crystal; space group; case; method; remark; result; measured
monoclinic Co₂SrO₄; P2₁/m, No. 11; -; r2SCAN+U; -; "isochoric heat capacity (50 K) 10.5 J/(mol K); isochoric heat capacity (100 K) 38.5 J/(mol K); isochoric heat capacity (200 K) 93.1 J/(mol K); isochoric heat capacity (298 K) 126.0 J/(mol K); isochoric heat capacity (600 K) 159.6 J/(mol K); isochoric heat capacity (1000 K) 168.7 J/(mol K)"; -
trigonal Pb₂Cd₂EuCa; P3m1, No. 156; -; r2SCAN meta-GGA; -; "energy above hull 0.0 meV/atom; cohesive energy 2.55 eV/atom; states at Fermi level 0.13 per eV per atom; unenhanced Sommerfeld coefficient 1.80 mJ/(mol K²); density 8.09 g/cm³; formation energy with spin-orbit coupling -0.554 eV/atom"; -
monoclinic RuAlO₄; P2₁/c, No. 14; -; r2SCAN meta-GGA; -; "vibrational entropy (50 K) 1.8 J/(mol K); vibrational entropy (100 K) 11.4 J/(mol K); vibrational entropy (200 K) 45.6 J/(mol K); vibrational entropy (298 K) 81.0 J/(mol K); vibrational entropy (600 K) 166.2 J/(mol K); vibrational entropy (1000 K) 237.6 J/(mol K)"; -
TiVO4; Pmn21; -; PBEsol+DMFT; -; electronic heat capacity coefficient γ 31.572 mJ/(mol K²); -
tetragonal Pt₉MoSc₂; P4/mmm, No. 123; -; r2SCAN meta-GGA; -; "energy above hull 27 meV/atom; cohesive energy 6.23 eV/atom; states at Fermi level 0.40 per eV per atom; unenhanced Sommerfeld coefficient 11.3 mJ/(mol K²); density 17.2 g/cm³; formation energy with spin-orbit coupling -0.802 eV/atom"; -
triclinic WSrN₃; P1, No. 1; -; r2SCAN meta-GGA; -; "isochoric heat capacity (50 K) 19.5 J/(mol K); isochoric heat capacity (100 K) 44.5 J/(mol K); isochoric heat capacity (200 K) 75.5 J/(mol K); isochoric heat capacity (298 K) 92.5 J/(mol K); isochoric heat capacity (600 K) 113.5 J/(mol K); isochoric heat capacity (1000 K) 120.0 J/(mol K)"; -
orthorhombic Sn₂Mg₅Ca; Immm, No. 71; -; r2SCAN meta-GGA; -; "energy above hull 84 meV/atom; cohesive energy 2.40 eV/atom; states at Fermi level 0.33 per eV per atom; unenhanced Sommerfeld coefficient 6.32 mJ/(mol K²); density 3.23 g/cm³; formation energy with spin-orbit coupling -0.258 eV/atom"; -
LiNbO3-type zinc metastannate (ZnSnO3); -; -; r2SCAN, quasi-harmonic to first order, at constant pressure, with the electrons' part, if any; -; heat capacity at constant pressure at 300 K by r2SCAN 98.5 J/(mol K); -
trigonal GaB₂NAs₂; P3m1, No. 156; -; DFT (PBEsol); -; entropy at 298.15 K 100.56 J/(mol K); -
cubic Ti₃Te; Pm-3m, No. 221; -; r2SCAN meta-GGA; -; "energy above hull 114 meV/atom; cohesive energy 4.41 eV/atom; states at Fermi level 0.87 per eV per atom; unenhanced Sommerfeld coefficient 8.20 mJ/(mol K²); density 6.36 g/cm³; formation energy with spin-orbit coupling -0.322 eV/atom"; -
hexagonal NiPtCo; P-6m2, No. 187; -; PBEsol+DMFT; -; electronic heat capacity coefficient γ 55.86 mJ/(mol K²); -
KF; P63/mmc; -; r2SCAN, harmonic; -; "ratio of the lowest phonon gap's upper edge to its lower (1 if there is no gap) by r2SCAN 1; zero-point energy by r2SCAN 31.2 meV per atom; vibrational entropy at 298 K by r2SCAN 65.4 J/(mol K)"; KF (Fm-3m): standard entropy = 66.6 J/(mol K) (298.15 K, evaluated compilation)
PrAgSn; P63mc; -; r2SCAN meta-GGA; 4f levels left out; "energy above hull 0.0 meV/atom; states at Fermi level 0.13 per eV per atom; unenhanced Sommerfeld coefficient 0.93 mJ/(mol K²); density 7.87 g/cm³; formation energy with spin-orbit coupling -0.690 eV/atom"; -
orthorhombic BiMgCa₂Sb; Cmc2₁, No. 36; -; r2SCAN+rVV10; -; "vibrational entropy (50 K) 31.0 J/(mol K); vibrational entropy (100 K) 79.5 J/(mol K); vibrational entropy (200 K) 150.5 J/(mol K); vibrational entropy (298 K) 197.0 J/(mol K); vibrational entropy (600 K) 282.0 J/(mol K); vibrational entropy (1000 K) 345.5 J/(mol K)"; -
monoclinic magnesium hexafluoroantimonate (MgSb2F12); C2, No. 5; -; r2SCAN+rVV10; -; "vibrational entropy (50 K) 30 J/(mol K); vibrational entropy (100 K) 98 J/(mol K); vibrational entropy (200 K) 232 J/(mol K); vibrational entropy (298 K) 340 J/(mol K); vibrational entropy (600 K) 570 J/(mol K); vibrational entropy (1000 K) 753 J/(mol K)"; -
orthorhombic BeMg₄Si₁₀O₂₅; Cmme, No. 67; temperature: 300; self-consistent phonons (a learned potential corrected by r2SCAN, on DFT's structure as the potential relaxed it when warm); -; "vibrational entropy at 300 K by SCPH in a potential corrected to r2SCAN 572 J/(mol K); anharmonicity σ, without zero-point motion, at 300 K by SCPH in a potential corrected to r2SCAN 0.20"; -
marcasite-type cobalt diarsenide (CoAs2); -; -; r2SCAN meta-GGA; -; "energy above hull 20 meV/atom; cohesive energy 3.75 eV/atom; states at Fermi level 0.28 per eV per atom; unenhanced Sommerfeld coefficient 1.98 mJ/(mol K²); density 7.53 g/cm³"; density = 7.2 g/cm³ (orthorhombic)
tetragonal TiScP₂; P4/mmm, No. 123; -; PBEsol+DMFT; -; electronic heat capacity coefficient γ 5.272 mJ/(mol K²); -
Ni2IrPdSi2; P4mm; -; r2SCAN meta-GGA; -; "energy above hull 18 meV/atom; cohesive energy 5.57 eV/atom; states at Fermi level 0.33 per eV per atom; unenhanced Sommerfeld coefficient 4.74 mJ/(mol K²); density 10.59 g/cm³; formation energy with spin-orbit coupling -0.586 eV/atom"; -
chalcopyrite AGSe (AgGaSe2); I-42d, No. 122; -; r2SCAN+rVV10, harmonic; -; "ratio of the lowest phonon gap's upper edge to its lower (1 if there is no gap) by r2SCAN 1.05; zero-point energy by r2SCAN 26.1 meV per atom; vibrational entropy at 298 K by r2SCAN 163.6 J/(mol K)"; standard entropy = 159.6 J/(mol K) (298 K, EMF)
monoclinic Ni₃Na₂; C2/m, No. 12; -; PBEsol+DMFT; -; electronic heat capacity coefficient γ 87.20 mJ/(mol K²); -
rhombohedral GaPd₆Sr₂P; R-3m, No. 166; -; r2SCAN meta-GGA; -; "energy above hull 38 meV/atom; cohesive energy 4.19 eV/atom; states at Fermi level 0.07 per eV per atom; unenhanced Sommerfeld coefficient 1.7 mJ/(mol K²); density 7.47 g/cm³"; -
tetragonal Ti₂ZrHfGe₂; P4mm, No. 99; superlattice with 1/1 periodicity; PBEsol+DMFT; -; electronic heat capacity coefficient γ 14.484 mJ/(mol K²); -
tetragonal HgSb₂; I4₁/amd, No. 141; -; r2SCAN+rVV10; -; "energy above hull 129 meV/atom; cohesive energy 1.98 eV/atom; states at Fermi level 0.35 per eV per atom; unenhanced Sommerfeld coefficient 2.49 mJ/(mol K²); density 9.20 g/cm³; formation energy with spin-orbit coupling 0.120 eV/atom"; -